Computed values

| compound | space group | system | lab value | method | remark | result |
|---|---|---|---|---|---|---|
| trigonal BaSi2 | - | - | BaSi2 (Pnma): longitudinal speed of sound 4.1 km/s (measured sound velocity), Debye temperature 260 K | r2SCAN | - | elastic constant C33 83.81 GPa; elastic constant C44 51.62 GPa; ν (Hill average) 0.194; speed of sound (longitudinal, polycrystalline) 5.145 km s⁻¹; isotropic aggregate VS 3.171 km s⁻¹; Debye characteristic temperature from elastic data 353.9 K |
| VPt3S2Se6 | Pm, No. 6 | free-standing 2D crystal, 1 layer thick | - | LDA | - | largest on-site spin moment 1.094 Bohr magnetons |
| BiRhO3 | Pnma, No. 62 | - | - | r2SCAN with spin–orbit coupling | The undoped crystal's own electrons and holes change the coefficient by 10 μV/K or more up to 10¹⁹ per cm³ at 600 K and up to 10²⁰ at 900 K, and the second set's often at heavier doping and lower temperature too. Those values, of which some even have their sign reversed, hang on the gap, and on giving electrons and holes the same relaxation time. r2SCAN usually makes a gap too narrow. HSE06 gives these bands a gap of 1.65 eV | intrinsic a-axis conductivity normalised by the relaxation time τ at room temperature 5.6e-05 ×10¹⁸ per Ω m s; intrinsic a-axis conductivity normalised by the relaxation time τ at 600 K 0.055 ×10¹⁸ per Ω m s; intrinsic a-axis conductivity normalised by the relaxation time τ at 900 K 0.67 ×10¹⁸ per Ω m s; undoped electrical conductivity over relaxation time along the b axis at room temperature 4e-05 ×10¹⁸ per Ω m s; undoped electrical conductivity over relaxation time along the b axis at 600 K 0.035 ×10¹⁸ per Ω m s; undoped electrical conductivity over relaxation time along the b axis at 900 K 0.42 ×10¹⁸ per Ω m s |
| In2GaB6 | R-3m | - | - | HSE06 | without LO-TO splitting | highest-frequency Γ mode without LO–TO splitting 863 cm^-1 |
| Li5AlH2F6 | P4_332, No. 212 | - | - | r2SCAN | - | magnetization M 0.00 μ_B/atom |
| Sc2Ru4BCSi2 | Amm2, No. 38 | - | - | PET-OMat-S (machine-learned potential) | - | lowest optical phonon frequency at Γ (imaginary shown as negative) 75.72 cm^-1 |
| AgGaAl6 | P4/mmm, No. 123 | - | - | r2SCAN | - | imaginary part of the interband dielectric function at 3 eV 5.4; imaginary part of the interband dielectric function at 5 eV 1.8 |
| CuNiMnSe3 | P2_1/m, No. 11 | - | - | r2SCAN with spin–orbit coupling | - | orbital moment per Cu atom for M ∥ [1 0 0.72] 0.004 Bohr magnetons; orbital moment per Ni atom for M ∥ [1 0 0.72] 0.065 Bohr magnetons; orbital moment per Cu atom for M ∥ [1 0 −0.69] 0.003 Bohr magnetons; orbital moment per Ni atom for M ∥ [1 0 −0.69] 0.055 Bohr magnetons |
| RhSn2 | I4/mcm, No. 140 | T = 600 K | - | r2SCAN | - | median phonon MFP for thermal transport 6.0 nm; median speed of heat-carrying phonons 2.3 km s⁻¹; median τph (heat carriers) 2.4 ps |
| La2Cu7Al3 | P2/m, No. 10 | - | - | r2SCAN | - | ε1 at 633 nm -5.2; absorptive part ε2 of the complex permittivity for 633 nm light 12 |
| CsTl2MoCl8 | P2/m, No. 10 | - | - | r2SCAN+U+rVV10 | - | EFG tensor eigenvalue Vzz for Cs 4.55 ×10²¹ V/m²; (Vxx − Vyy)/Vzz at the Cs site 0.81; modulus of the cesium nuclear quadrupole coupling e²Qq/h 0.378 MHz; frequency of the uppermost Cs NQR line 0.075 MHz; EFG tensor eigenvalue Vzz for Tl 10.3 ×10²¹ V/m²; (Vxx − Vyy)/Vzz at the Tl site 0.65 |
| Pd2AgCu3 | P4/mmm, No. 123 | - | - | PBEsol | - | lowest optical phonon frequency at Γ (imaginary shown as negative) 106.4 cm^-1; basal-plane ρe-ph at room temperature 2.786 micro-ohm cm; ρph(300 K) along c 2.800 micro-ohm cm; dimensionless electron–phonon coupling λel-ph 0.100; electronic mean free path ℓ at room temperature 49.26 nm |
| Ti11Co4Pt9 | P2/m, No. 10 | - | - | r2SCAN | - | mean Bader atomic volume of titanium 9.4 Å3; mean Bader atomic volume of cobalt 13.7 Å3; mean Bader atomic volume of platinum 21.1 Å3 |
| Cd2ZnBeSe4 | I-4 | - | - | r2SCAN | - | formation energy -0.81 eV per atom |
| Zn2SnSiN4 | Pmn2_1, No. 31 | V_Sn center, in equilibrium with the host's decomposition products | - | r2SCAN with HSE06 band edges | - | formation energy at the VBM for charge state -3 11.99 eV; formation energy at the VBM for charge state -4 14.60 eV |
| Sc2MnGeSi | C2/m, No. 12 | - | - | r2SCAN with spin–orbit coupling | - | magneto-crystalline anisotropy energy density K_MCA 0.089 MJ/m³; magnetic anisotropy ΔE 0.048 meV per magnetic atom |